r2SCAN+rVV10 gives Tl3LaSb2Te6 [C2/m] a volume of 34.8 Å³ per atom. DFT-PBEsol gives the (001) surface of C3Hf2Nb2 [C2/m] (5.3 Å thin film) a density of states within about 0.2 eV of the Fermi level of 0.758 states/eV per atom. r2SCAN+rVV10 and HSE06 predicts that Gd2(C3H2O6)3·6H2O [R32] has an electronic permittivity of 2.33, an ionic permittivity of 2.35, a refractive index of 1.53, a birefringence of 0.038, a reflectance below the gap of 0.043 and an electronic polarisability of 39.8 Å³ per formula unit. PET-OMat (a learned potential that was trained on PBE), at its own relaxed structure and not DFT's gives AlB2-type B2Hf [P6/mmm] a volume of 9.9 Å³ per atom. Experimentally, B2Hf (P6/mmm) has a volume of 9.90 Å³/atom (diffraction).